Computed values

According to r2SCAN meta-GGA, Cs-I has an electron count per formula unit in the interstitial region of 0.03.
According to r2SCAN with HSE06 band edges, the point defect Ho<sub>Ca</sub> in SrCa<sub>5</sub>O<sub>6</sub> in C2/m, #12 (site 2d at 0 0.5 0.5, in the growth that favours it most) has a formation energy (E<sub>F</sub> = E<sub>g</sub>/2) of -1.49 eV.
At the Boltzmann equation in the hybrid HSE06 level, BaCdGaF7 in C2/c (temperature: 300) shows a mean frequency-normalised phonon linewidth at 300 K from HSE06 Boltzmann transport of 9.48 %.
According to r2SCAN + SOC, electrons in Li<sub>6</sub>Si<sub>2</sub>O<sub>7</sub> in P-42<sub>1</sub>m, #113 has a Seebeck coefficient S at T = 900 K and doping concentration 1e+18 cm⁻³ of -582 μV K⁻¹, a Seebeck coefficient S at T = 900 K and doping concentration 1e+19 cm⁻³ of -385 μV K⁻¹, a Seebeck coefficient S at T = 900 K and doping concentration 1e+20 cm⁻³ of -197 μV K⁻¹ and a Seebeck coefficient S at T = 900 K and doping concentration 1e+21 cm⁻³ of -63 μV K⁻¹.
According to r2SCAN meta-GGA, UNa₅S₅ in C2/m has a largest sphere-integrated spin magnetic moment of 1.21 Bohr magnetons.
According to AM05, Ru<sub>2</sub>PtNi in Cmmm, #65 has a lowest zone-center optical phonon frequency (negative if imaginary) of 83.41 cm^-1.
At the optB86b-vdW level, IrNiZn<sub>6</sub> in Pmm2, #25 shows an average DOS within approximately ±0.2 eV of the Fermi level of 0.339 states/eV per atom.
In experiments on unstrained HfGe2 (Cmcm), the volume is 18.03 Å³/atom (diffraction). According to PET-OMAD-S (machine-learned potential), HfGe2 in Cmcm (+1.5% uniaxial strain along [100]) has a mean atomic volume of 17.5 Å^3/atom.
According to r2SCAN+U, Ba2CuMgFe2F14 in C2/c has an electric field gradient (EFG) V<sub>zz</sub> at iron nuclei of -2.81 ×10²¹ V/m² and a quadrupole asymmetry parameter for iron of 0.42.
According to r2SCAN meta-GGA, Rb2BaMo2O8 in R-3m has an average net Bader charge per Rb atom of 0.89 e, an average net Bader charge per Ba atom of 1.69 e, an average net Bader charge per Mo atom of 2.66 e and an average net Bader charge per O atom of -1.10 e.
According to r2SCAN meta-GGA, Hf<sub>2</sub>NiIr<sub>3</sub>Si<sub>4</sub> in P-4m2, #115 has an imaginary part of the dielectric constant due to interband transitions at 3 eV of 12 and an imaginary part of the dielectric constant due to interband transitions at 5 eV of 9.1.
At the r2SCAN+rVV10 level, C<sub>20</sub>H<sub>22</sub>CuO<sub>4</sub> in P-1, #2 shows a valence band edge splitting ΔE<sub>v</sub> between spin channels of 0.10 eV and a spin splitting between the conduction band edges of 0.53 eV.
At the r2SCAN+rVV10 level, Fm-3m CaO(100) on Fm-3m BaO(100) shows a work of interfacial separation of 0.443 J m-2, a shortest interfacial contact distance of 2.47 Å and a dipole-induced potential shift at the interface of 0.235 eV.
According to r2SCAN meta-GGA, AgZnAl<sub>2</sub> in P2/m, #10 has a mean atomic volume of 15.9 Å^3/atom.
At the r2SCAN meta-GGA level, LaNi<sub>3</sub>B in Imma, #74 shows an unscreened Drude plasma energy of 2.18 eV, a lowest unscreened intraband plasma energy over electric-field directions of 1.92 eV, a lowest plasmon energy ħω_pl of 10.18 eV, a Q<sub>LSP</sub> (−ε′/ε″) at 633 nm of 0.27, a solar energy absorption of an opaque layer of 41 % and a daylight transmission at 10 nm thickness of 23 %.
At the HSE06 hybrid DFT level, the Ga<sub>Ge</sub>-Ga<sub>Ge</sub> associate in diamond-cubic Ge in Fd-3m, #227 shows a charge-state transition level (1-/2-) under the CBM of 0.48 eV.